{"compound": "Ba₂Ga₅Ge₃", "space_group": "P4̄m2", "method": "DFT (r2SCAN)", "calculated electronic band gap [eV]": 0.00}
{"compound": "Hf2Ta4Os2Rh5Sb5Te2", "space_group": "C2", "method": "DFT (r2SCAN)", "calculated electronic band gap [eV]": 1.01}
{"compound": "Pd4Si", "space_group": "P4/nmm", "method": "DFT-PBEsol", "calculated electronic band gap [eV]": 0.00}
{"compound": "InGaS3", "space_group": "Pnnm", "method": "hybrid DFT (HSE06)", "calculated electronic band gap [eV]": 2.73, "measured": "InGaS3 (P61): band gap = 2.73 eV (imaging spectroscopic ellipsometry)"}
{"compound": "Mg₅SSe₄", "space_group": "R3m", "method": "DFT (r2SCAN)", "calculated electronic band gap [eV]": 3.34}
{"compound": "TiPdBi", "space_group": "I4/mmm", "method": "DFT (r2SCAN)", "calculated electronic band gap [eV]": 0.00}
{"compound": "YAl₂N₃", "space_group": "Cmc2₁", "method": "hybrid DFT (HSE06)", "calculated electronic band gap [eV]": 3.38}
{"compound": "In₃BiSSeTe₄", "space_group": "Cm", "method": "rVV10", "calculated electronic band gap [eV]": 0.00}
{"compound": "(0 0 1) SrAuSn₂ surface", "space_group": "Cmcm", "system": "9.3 Å film", "method": "v2-sregTM", "calculated electronic band gap [eV]": 0.00}
{"compound": "LiIn₃", "space_group": "Pm3̄m", "method": "hybrid DFT (HSE06)", "calculated electronic band gap [eV]": 0.00}
{"compound": "Ag₃In₂", "space_group": "P3̄m1", "method": "M06-SX", "calculated electronic band gap [eV]": 0.00}
{"compound": "Cs₂CdV₂O₆Cl₂", "space_group": "Cm", "method": "GW (G0W0 from r2SCAN)", "calculated electronic band gap [eV]": 5.62}
{"compound": "SmSbS", "space_group": "P4/nmm", "method": "DFT (r2SCAN)", "remark": "4f levels left out", "calculated electronic band gap [eV]": 0.00}
{"compound": "CmIrH₆", "space_group": "R3̄m", "method": "hybrid DFT (HSE06)", "calculated electronic band gap [eV]": 3.02}
{"compound": "CdIn₄P₄S", "space_group": "R3m", "method": "GW (G0W0 from r2SCAN)", "calculated electronic band gap [eV]": 1.35}
{"compound": "LaZrNi₂P₂", "space_group": "P3̄m1", "method": "DFT (r2SCAN)", "calculated electronic band gap [eV]": 0.00}